Within DFT-LDA, Hf1 In1 Pt2 (P4/mmm) is found to have a density of electronic states g(E) within roughly 0.2 eV on either side of the Fermi level of 0.461 states/eV per atom and an average Fermi velocity of 5.233 10⁵ m/s.
As3 Ir1 (Im-3) was studied in revTPSS, where its calculated bandgap energy equals 0.2 eV.
Within revPBE, B1 MgS (remark: without LO-TO splitting) is found to have a highest phonon wavenumber at q = 0 (without LO–TO splitting) of 213 cm-1. Measurements on it find a highest zone-centre phonon of 240 cm⁻¹ (infrared spectroscopy).
Within r2SCAN meta-GGA, Sr3Zn7Al2 (R-3m) (remark: metallic, and in good metals electrons carry most of the heat) is found to have a B/G of 2.03, a longitudinal sound velocity of 4.05 km/s, a shear wave velocity of 2.21 km/s, a mean sound speed of 2.47 km/s, a Debye temperature θ_D of 268 K and an amorphous limit of the lattice thermal conductivity of 0.63 W/mK.